Computed values

Calculations on Cs2CoCl5 in #123 with r2SCANh yield a r2SCANh band gap of 1.66 eV and an offset of the lowest direct bandgap above the fundamental bandgap with the r2SCANh hybrid functional of 0.03 eV. Calculations on Li2FeBO4 in #7 with r2SCANh yield a r2SCANh band gap of 3.80 eV and an offset of the lowest direct bandgap above the fundamental bandgap with the r2SCANh hybrid functional of 0.01 eV. With r2SCANh, we obtain for LaMnPO in #129 a r2SCANh band gap of 1.77 eV and an offset of the lowest direct bandgap above the fundamental bandgap with the r2SCANh hybrid functional of 0.06 eV. Measurements on it find a band gap of 1.0 eV (295 K, infrared transmission). Calculations on MnTiBr5 in #12 with r2SCANh yield a r2SCANh band gap of 2.20 eV and an offset of the lowest direct bandgap above the fundamental bandgap with the r2SCANh hybrid functional of 0.03 eV. Calculations on γ-MnO2 in C2/m with r2SCANh yield a r2SCANh band gap of 1.91 eV and an offset of the lowest direct bandgap above the fundamental bandgap with the r2SCANh hybrid functional of 0.26 eV. As measured, MnO2 (phase not stated) has a band gap of 0.25 eV.